Simulation summary

Task: estimate the hybrid DFT (HSE06) result for trigonal CaCu2AgZn2 (P-3m1, No. 164).
Answer: volume 18 Å³/atom

Task: estimate the r²SCAN+rVV10 result for CaF2 (Fm-3m).
Answer: volume 13 Å³/atom
In experiments on CaF2 (Fm-3m), the volume is 13.59 Å³/atom (diffraction).